* rhombohedral gadolinium oxyfluoride: r2SCAN Pugh ratio (K/G) 2.16, compressional wave velocity 5.43 km/s, transverse elastic wave velocity v<sub>t</sub> 2.91 km/s, mean sound speed 3.25 km/s, Debye temperature T<sub>D</sub> 403 K, minimum lattice thermal conductivity 1.1 W m-1 K-1
* La2Co3NiP4 (P-4m2): r2SCAN (remark: metallic, and in good metals electrons carry most of the heat) Pugh ratio (K/G) 1.65, compressional wave velocity 6.10 km/s, transverse elastic wave velocity v<sub>t</sub> 3.53 km/s, mean sound speed 3.92 km/s, Debye temperature T<sub>D</sub> 471 K, minimum lattice thermal conductivity 1.2 W m-1 K-1
* Ca<sub>2</sub>Ir<sub>5</sub>Ga<sub>4</sub> (Fmmm): r2SCAN (remark: metallic, and in good metals electrons carry most of the heat) Pugh ratio (K/G) 2.69, compressional wave velocity 4.32 km/s, transverse elastic wave velocity v<sub>t</sub> 2.15 km/s, mean sound speed 2.42 km/s, Debye temperature T<sub>D</sub> 273 K, minimum lattice thermal conductivity 0.69 W m-1 K-1
* Co2MnGa (P4/mmm): r2SCAN (remark: metallic, and in good metals electrons carry most of the heat) Pugh ratio (K/G) 1.96, compressional wave velocity 5.96 km/s, transverse elastic wave velocity v<sub>t</sub> 3.28 km/s, mean sound speed 3.66 km/s, Debye temperature T<sub>D</sub> 482 K, minimum lattice thermal conductivity 1.4 W m-1 K-1 [lab value: Co2MnGa (L21 full Heusler, Fm-3m): Debye temperature 360 K (single crystal, calorimetric, specific heat)]
* Na8SnSb4 (Fd-3m): r2SCAN+rVV10 Pugh ratio (K/G) 2.10, compressional wave velocity 3.28 km/s, transverse elastic wave velocity v<sub>t</sub> 1.77 km/s, mean sound speed 1.98 km/s, Debye temperature T<sub>D</sub> 188 K, minimum lattice thermal conductivity 0.39 W m-1 K-1
* Ba3SrBi2S (Immm): r2SCAN+rVV10 Pugh ratio (K/G) 1.78, compressional wave velocity 3.22 km/s, transverse elastic wave velocity v<sub>t</sub> 1.82 km/s, mean sound speed 2.03 km/s, Debye temperature T<sub>D</sub> 174 K, minimum lattice thermal conductivity 0.32 W m-1 K-1
* Ta4W (I4/m): r2SCAN (remark: metallic, and in good metals electrons carry most of the heat) Pugh ratio (K/G) 2.89, compressional wave velocity 4.32 km/s, transverse elastic wave velocity v<sub>t</sub> 2.10 km/s, mean sound speed 2.36 km/s, Debye temperature T<sub>D</sub> 270 K, minimum lattice thermal conductivity 0.70 W m-1 K-1
* KHg<sub>2</sub>InS<sub>4</sub> (I222): r2SCAN+rVV10 Pugh ratio (K/G) 2.03, compressional wave velocity 2.85 km/s, transverse elastic wave velocity v<sub>t</sub> 1.56 km/s, mean sound speed 1.73 km/s, Debye temperature T<sub>D</sub> 173 K, minimum lattice thermal conductivity 0.37 W m-1 K-1
* Ca3Pd2Cu7 (R-3m): r2SCAN (remark: metallic, and in good metals electrons carry most of the heat) Pugh ratio (K/G) 2.61, compressional wave velocity 4.57 km/s, transverse elastic wave velocity v<sub>t</sub> 2.30 km/s, mean sound speed 2.58 km/s, Debye temperature T<sub>D</sub> 303 K, minimum lattice thermal conductivity 0.79 W m-1 K-1
* MgCrFe2B4 (Pmmm): r2SCAN (remark: metallic, and in good metals electrons carry most of the heat) Pugh ratio (K/G) 1.20, compressional wave velocity 8.09 km/s, transverse elastic wave velocity v<sub>t</sub> 5.08 km/s, mean sound speed 5.60 km/s, Debye temperature T<sub>D</sub> 798 K, minimum lattice thermal conductivity 2.3 W m-1 K-1
* Er<sub>2</sub>AlSi<sub>2</sub> (Immm): r2SCAN (remark: metallic, and in good metals electrons carry most of the heat) Pugh ratio (K/G) 1.48, compressional wave velocity 5.13 km/s, transverse elastic wave velocity v<sub>t</sub> 3.06 km/s, mean sound speed 3.38 km/s, Debye temperature T<sub>D</sub> 373 K, minimum lattice thermal conductivity 0.86 W m-1 K-1
* CsTi<sub>3</sub>O(PO<sub>4</sub>)(P<sub>2</sub>O<sub>7</sub>)<sub>2</sub> (Cm): r2SCAN Pugh ratio (K/G) 2.24, compressional wave velocity 7.13 km/s, transverse elastic wave velocity v<sub>t</sub> 3.77 km/s, mean sound speed 4.22 km/s, Debye temperature T<sub>D</sub> 515 K, minimum lattice thermal conductivity 1.4 W m-1 K-1
* MnNi5Zn6 (Immm): r2SCAN (remark: metallic, and in good metals electrons carry most of the heat) Pugh ratio (K/G) 2.54, compressional wave velocity 5.22 km/s, transverse elastic wave velocity v<sub>t</sub> 2.65 km/s, mean sound speed 2.97 km/s, Debye temperature T<sub>D</sub> 387 K, minimum lattice thermal conductivity 1.1 W m-1 K-1
* Na<sub>4</sub>Sn<sub>4</sub>(C<sub>2</sub>O<sub>4</sub>)<sub>3</sub>F<sub>6</sub> (P-1): r2SCAN Pugh ratio (K/G) 1.76, compressional wave velocity 3.30 km/s, transverse elastic wave velocity v<sub>t</sub> 1.88 km/s, mean sound speed 2.09 km/s, Debye temperature T<sub>D</sub> 259 K, minimum lattice thermal conductivity 0.68 W m-1 K-1
* SrHfTiIr<sub>2</sub> (I-4m2): r2SCAN (remark: metallic, and in good metals electrons carry most of the heat) Pugh ratio (K/G) 4.69, compressional wave velocity 3.81 km/s, transverse elastic wave velocity v<sub>t</sub> 1.55 km/s, mean sound speed 1.76 km/s, Debye temperature T<sub>D</sub> 188 K, minimum lattice thermal conductivity 0.50 W m-1 K-1
* Hf2FeSb (P21/m): r2SCAN (remark: metallic, and in good metals electrons carry most of the heat) Pugh ratio (K/G) 2.07, compressional wave velocity 4.18 km/s, transverse elastic wave velocity v<sub>t</sub> 2.27 km/s, mean sound speed 2.53 km/s, Debye temperature T<sub>D</sub> 279 K, minimum lattice thermal conductivity 0.66 W m-1 K-1
* NH<sub>4</sub>AuBr<sub>3</sub> (Pmc2<sub>1</sub>): r2SCAN+rVV10 (remark: metallic, and in good metals electrons carry most of the heat) Pugh ratio (K/G) 2.60, compressional wave velocity 2.62 km/s, transverse elastic wave velocity v<sub>t</sub> 1.32 km/s, mean sound speed 1.48 km/s, Debye temperature T<sub>D</sub> 169 K, minimum lattice thermal conductivity 0.43 W m-1 K-1
* ScWN3 (P21/m): r2SCAN Pugh ratio (K/G) 2.30, compressional wave velocity 5.88 km/s, transverse elastic wave velocity v<sub>t</sub> 3.09 km/s, mean sound speed 3.45 km/s, Debye temperature T<sub>D</sub> 428 K, minimum lattice thermal conductivity 1.2 W m-1 K-1
* SrLaAl (Cmcm): r2SCAN (remark: metallic, and in good metals electrons carry most of the heat) Pugh ratio (K/G) 1.43, compressional wave velocity 3.52 km/s, transverse elastic wave velocity v<sub>t</sub> 2.12 km/s, mean sound speed 2.34 km/s, Debye temperature T<sub>D</sub> 206 K, minimum lattice thermal conductivity 0.38 W m-1 K-1
* LiCaCrF6 (P-31c): r2SCAN+U Pugh ratio (K/G) 2.08, compressional wave velocity 5.99 km/s, transverse elastic wave velocity v<sub>t</sub> 3.24 km/s, mean sound speed 3.62 km/s, Debye temperature T<sub>D</sub> 468 K, minimum lattice thermal conductivity 1.3 W m-1 K-1
* ScHfRuCu (P4mm): r2SCAN (remark: metallic, and in good metals electrons carry most of the heat) Pugh ratio (K/G) 2.14, compressional wave velocity 4.83 km/s, transverse elastic wave velocity v<sub>t</sub> 2.59 km/s, mean sound speed 2.89 km/s, Debye temperature T<sub>D</sub> 336 K, minimum lattice thermal conductivity 0.85 W m-1 K-1
* La<sub>3</sub>Ga<sub>2</sub>Ge<sub>2</sub> (C2/m): r2SCAN (remark: metallic, and in good metals electrons carry most of the heat) Pugh ratio (K/G) 1.64, compressional wave velocity 4.36 km/s, transverse elastic wave velocity v<sub>t</sub> 2.53 km/s, mean sound speed 2.81 km/s, Debye temperature T<sub>D</sub> 282 K, minimum lattice thermal conductivity 0.60 W m-1 K-1
* MgNiIrIn (F-43m): r2SCAN (remark: metallic, and in good metals electrons carry most of the heat) Pugh ratio (K/G) 2.92, compressional wave velocity 4.44 km/s, transverse elastic wave velocity v<sub>t</sub> 2.15 km/s, mean sound speed 2.42 km/s, Debye temperature T<sub>D</sub> 290 K, minimum lattice thermal conductivity 0.79 W m-1 K-1
* Y2Rh3PtGe4 (P-4m2): r2SCAN (remark: metallic, and in good metals electrons carry most of the heat) Pugh ratio (K/G) 3.10, compressional wave velocity 4.90 km/s, transverse elastic wave velocity v<sub>t</sub> 2.33 km/s, mean sound speed 2.62 km/s, Debye temperature T<sub>D</sub> 299 K, minimum lattice thermal conductivity 0.78 W m-1 K-1
* LaAg4In8 (I4/mmm): r2SCAN (remark: metallic, and in good metals electrons carry most of the heat) Pugh ratio (K/G) 3.52, compressional wave velocity 3.26 km/s, transverse elastic wave velocity v<sub>t</sub> 1.48 km/s, mean sound speed 1.67 km/s, Debye temperature T<sub>D</sub> 175 K, minimum lattice thermal conductivity 0.43 W m-1 K-1
* Y<sub>2</sub>Al (Pnma): r2SCAN (remark: metallic, and in good metals electrons carry most of the heat) Pugh ratio (K/G) 1.84, compressional wave velocity 4.80 km/s, transverse elastic wave velocity v<sub>t</sub> 2.69 km/s, mean sound speed 3.00 km/s, Debye temperature T<sub>D</sub> 298 K, minimum lattice thermal conductivity 0.63 W m-1 K-1
* Ca<sub>3</sub>TaNb<sub>3</sub>N<sub>8</sub> (R-3m): r2SCAN (remark: metallic, and in good metals electrons carry most of the heat) Pugh ratio (K/G) 1.38, compressional wave velocity 7.76 km/s, transverse elastic wave velocity v<sub>t</sub> 4.72 km/s, mean sound speed 5.21 km/s, Debye temperature T<sub>D</sub> 665 K, minimum lattice thermal conductivity 1.8 W m-1 K-1
* CuTa<sub>2</sub>S<sub>4</sub> (P3m1): r2SCAN+rVV10 (remark: metallic, and in good metals electrons carry most of the heat) Pugh ratio (K/G) 1.86, compressional wave velocity 4.11 km/s, transverse elastic wave velocity v<sub>t</sub> 2.30 km/s, mean sound speed 2.56 km/s, Debye temperature T<sub>D</sub> 293 K, minimum lattice thermal conductivity 0.72 W m-1 K-1
* BaFe2S3 (Pm): r2SCAN Pugh ratio (K/G) 2.03, compressional wave velocity 3.97 km/s, transverse elastic wave velocity v<sub>t</sub> 2.16 km/s, mean sound speed 2.41 km/s, Debye temperature T<sub>D</sub> 255 K, minimum lattice thermal conductivity 0.58 W m-1 K-1 [lab value: BaFe2S3 (orthorhombic ladder structure, Cmcm): Debye temperature 244 K (calorimetric, specific heat below 4 K)]
* InCrS<sub>2</sub> (Cm): r2SCAN Pugh ratio (K/G) 1.42, compressional wave velocity 3.45 km/s, transverse elastic wave velocity v<sub>t</sub> 2.08 km/s, mean sound speed 2.30 km/s, Debye temperature T<sub>D</sub> 245 K, minimum lattice thermal conductivity 0.54 W m-1 K-1
* CaYPd<sub>2</sub> (P4/mmm): r2SCAN (remark: metallic, and in good metals electrons carry most of the heat) Pugh ratio (K/G) 2.30, compressional wave velocity 4.07 km/s, transverse elastic wave velocity v<sub>t</sub> 2.14 km/s, mean sound speed 2.39 km/s, Debye temperature T<sub>D</sub> 255 K, minimum lattice thermal conductivity 0.60 W m-1 K-1
* Sr<sub>2</sub>Ni<sub>4</sub>Ga<sub>3</sub>Si (P-4m2): r2SCAN (remark: metallic, and in good metals electrons carry most of the heat) Pugh ratio (K/G) 2.95, compressional wave velocity 4.48 km/s, transverse elastic wave velocity v<sub>t</sub> 2.16 km/s, mean sound speed 2.43 km/s, Debye temperature T<sub>D</sub> 280 K, minimum lattice thermal conductivity 0.73 W m-1 K-1